At the vdW-DF-cx level, C15b Ni₅Zr shows a ΔEf of -0.34 eV/atom. When Ni5Zr (F-43m) is measured, the formation enthalpy is -210 kJ/mol.